First-principles data

A neutral Pt-on-Au antisite in Sr2Pt3AuSi4 (P-4m2) (40-atom cell) was studied in OFR2, where its density of electronic states g(E) within roughly 0.4 eV on either side of the Fermi level equals 0.428 states/eV per atom.

Within r2SCAN, CaScPu2O8 (Pmmn) is found to have an absolute local spin moment on O including SOC of 0.09 μB and a total spin magnetic moment with spin-orbit coupling of 4.73 μB per formula unit.

GaSI (Pca21) was studied in HSE06, where its computed minimum direct band gap equals 3.22 eV, its computed band gap with SOC equals 2.91 eV and its computed lowest direct energy gap with spin–orbit effects equals 2.91 eV.

In3BiTe2 (I4/mmm) was studied in r²SCAN+rVV10, where its DOS at the Fermi level equals 0.33 per eV per atom.

Cs2SbOF5 (I4mm) was studied in GW (G0W0 from HSE06), where its computed smallest direct gap equals 7.244 eV.

A F-for-S substitution (FS) in HfLiRbS3 (Cmcm) (4c position, (x, y, z) = (0, 0.95, 0.25), growth chemical potentials minimizing the defect's E_form) was studied in r²SCAN with HSE06 band edges (remark: further charges may be stable), where its formation energy at the VBM for charge state +1 equals -1.44 eV and its formation energy at the VBM for charge state 0 equals 1.06 eV.

Within r²SCAN+U+rVV10, K3NaCr2Br9 (P-3m1) is found to have a saturation magnetisation μ_0M_s of 0.19 T.

strontium tetrafluoroborate (C2/m) was studied in r2SCAN, where its computed bandgap energy equals 9.39 eV.

Fe3P (I-4) was studied in OFR2, where its unit cell dimension a equals 9.003 Å and its unit cell dimension c equals 4.312 Å. In the lab, Fe3P (I-4) shows a = 9.108 Å (tetragonal).

In2HgGeAs4 (I-42m) was studied in Boltzmann equation in r²SCAN+rVV10 (remark: without scattering by electrons; metallic, and in good metals electrons carry most of the heat; the lattice part leaves out scattering by electrons, so may be too high), where its ratio of largest to smallest principal lattice thermal conductivity at 300 K from the phonon Boltzmann equation at the r²SCAN level equals 1.05, its lattice contribution to the thermal conductivity along the least conducting axis at 300 K, calculated by solving the BTE with the r²SCAN functional equals 3.31 W/mK, its BTE-calculated mean phonon thermal conductivity κph at 300 K using the r²SCAN functional equals 3.41 W/mK and its direction-averaged lattice thermal conductivity κL for 20 nm grains at 300 K from dispersion-corrected r2SCAN equals 1.17 W/mK.

atacamite (copper oxychloride) was studied in r²SCAN+U, where its depth of the opposite-spin VBM below the overall VBM equals 0.07 eV and its CBM offset between the two spin channels equals 0.09 eV.

CuYTe2 (P2/m) was studied in HSE06, where its computed minimum direct band gap equals 1.16 eV, its computed band gap with SOC equals 0.42 eV and its computed lowest direct energy gap with spin–orbit effects equals 0.89 eV. Experiment gives CuYTe2 (low-temperature trigonal, P-3m1) a band gap of 0.6 eV (ceramic).

Na2ThF6 (P321) was studied in r2SCAN (remark: signs depend on the cell's orientation), where its Pockels coefficient r11 equals 0.84 pm/V and its Pockels coefficient r41 equals 0.15 pm/V.

K3CO3F (R-3c) was studied in r2SCAN, where its in-plane (ab) hole effective mass equals 7.4 m_0 and its hole effective mass along the c axis equals 18 m_0.

GaBeTlBr4 (P21/m) was studied in r²SCAN+rVV10, where its Br 4p orbital occupancy per atom equals 5.3 and its occupied Br 4p band center relative to the valence band maximum equals -2.24 eV.

RbPdH2 (Cmcm) was studied in r2SCAN, where its unscreened free-electron (Drude) plasma energy equals 2.91 eV, its minimum unscreened plasma energy over polarizations equals 0.73 eV, its lowest-energy plasmon equals 2.89 eV, its interband transition threshold equals 1.84 eV, its width of the transparent window on the high-energy side of the plasmon equals 0.00 eV and its percentage of solar radiation absorbed by an opaque slab equals 70 %.

Within r2SCAN, beta-lanthanum pentaborate (at 600 kelvin) is found to have an a-axis lattice thermal conductivity of a single 100 nm grain of 2.5 W/mK, an intragranular κ_lat along the b axis (grain size 100 nm) of 1.6 W/mK and a κL along c in a single 100 nm grain of 2.2 W/mK.

Al3NdPb2O8 (Pn-3m) (at 300 kelvin) was studied in r2SCAN, where its third- to second-order force ratio F3/F2 in percent at classical thermal displacements equals 15, its percentage contribution of four-phonon processes to the scattering of heat-carrying phonons equals 14 and its percentage contribution of tunneling to thermal conductivity equals 53.

Within r²SCAN+rVV10, SnSr2BaN (P4/mmm) is found to have an interband contribution to ε2 at 0.5 eV of 14, an interband contribution to ε2 at 0.75 eV of 6.8, an interband contribution to ε2 at 1 eV of 3.4, an interband contribution to ε2 at 1.25 eV of 1.7, an interband contribution to ε2 at 1.5 eV of 1.0 and an interband contribution to ε2 at 2 eV of 3.4.

Within r²SCAN with spin–orbit coupling, holes in Y2Ti2O7 (C2/m) is found to have a thermopower S with 1e+18 carriers/cm³ at 300 K of 627 μV/K, a thermopower S with 1e+19 carriers/cm³ at 300 K of 430 μV/K, a thermopower S with 1e+20 carriers/cm³ at 300 K of 242 μV/K and a thermopower S with 1e+21 carriers/cm³ at 300 K of 120 μV/K.

Al4GaSb3As2 (R3m) was studied in HSE06, where its E_f equals -0.35 eV per atom.

Within r²SCAN with spin–orbit coupling, p-type carriers in Sn2Zn2SbP3 (C2) (remark: The undoped crystal's own electrons and holes change the coefficient by 10 μV/K or more up to 10¹⁸ per cm³ at 900 K, and the second set's often at heavier doping and lower temperature too. Those values hang on the gap, and on giving electrons and holes the same relaxation time. r2SCAN usually makes a gap too narrow. HSE06 gives these bands a gap of 1.00 eV) is found to have a thermopower S with 1e+18 carriers/cm³ at 600 K of 524 μV/K, a thermopower S with 1e+19 carriers/cm³ at 600 K of 334 μV/K, a thermopower S with 1e+20 carriers/cm³ at 600 K of 179 μV/K and a thermopower S with 1e+21 carriers/cm³ at 600 K of 79 μV/K.

Heusler FeCo2In (Fm-3m) was studied in SevenNet-0 (machine-learned potential), where its GH equals 43.15 GPa, its VRH Young's modulus equals 120.6 GPa, its stiffness matrix element C11 equals 236.5 GPa, its stiffness matrix element C12 equals 177.5 GPa, its stiffness matrix element C44 equals 55.68 GPa and its Poisson's ratio νH in the Hill approximation equals 0.398.

FeTl2Cl2F2 (C2/m) was studied in r²SCAN+U+rVV10, where its depth of the monolayer conduction band minimum below the vacuum level equals 2.28 eV, its layer thickness between outermost atomic planes equals 3.87 Å, its d_interlayer (bulk) equals 6.54 Å and its minimum interatomic separation between neighbouring layers equals 3.48 Å.

Hf5Ti (Imm2) was studied in r2SCAN, where its Hf 5d contribution to N(EF) in states per eV per Hf atom equals 0.52 and its Ti 3d contribution to N(EF) in states per eV per Ti atom equals 0.95.

Sn3In4O12 (P1) was studied in r2SCAN, where its incompressibility equals 181 GPa.

Fe2CoPd (Cmmm) was studied in PET-OMat-S (machine-learned potential), where its lowest q = 0 optical phonon frequency ν_opt (minus sign if imaginary) equals 86.81 cm⁻¹.

CdPb2Cs3Br9 (P-3m1) was studied in r²SCAN+rVV10, where its E_f equals -1.47 eV per atom.

TiCuSn2 (P4/nmm) was studied in r2SCAN, where its Ti 3d contribution to N(EF) in states per eV per Ti atom equals 1.72, its Cu 3d contribution to N(EF) in states per eV per Cu atom equals 0.13, its Sn 5s contribution to N(EF) in states per eV per Sn atom equals 0.037 and its Sn 5p contribution to N(EF) in states per eV per Sn atom equals 0.26.

Nb2Pt9Ag (P4/mmm) was studied in r2SCAN, where its reflectance (λ = 450 nm) equals 62 %, its reflectance (λ = 550 nm) equals 63 %, its reflectance (λ = 633 nm) equals 62 % and its reflectance (λ = 650 nm) equals 63 %.

P-type carriers in Sn3SeS2 (P-3m1) was studied in r²SCAN with spin–orbit coupling (remark: The undoped crystal's own electrons and holes change the coefficient by 10 μV/K or more up to 10¹⁹ per cm³ at 300 K, up to 10²⁰ at 600 K and up to 10²⁰ at 900 K, and the second set's often at heavier doping and lower temperature too. Those values, of which some even have their sign reversed, hang on the gap, and on giving electrons and holes the same relaxation time. r2SCAN usually makes a gap too narrow. HSE06 gives these bands a gap of 0.16 eV), where its peak τ-scaled power factor σS²/τ at 600 K equals 66 ×10¹⁰ W/(m K² s) and its peak τ-scaled power factor σS²/τ at 900 K equals 120 ×10¹⁰ W/(m K² s).

The (010) surface of C20H31N8O11V3Zn2 (P1) (outermost layer a half-occupied layer of H, subsurface N and, on the other side, outermost layer C, subsurface O, 3 H (out of 4 H) and N) was studied in r²SCAN+rVV10, where its mean tensile surface stress averaged over in-plane directions equals 0.3 N/m.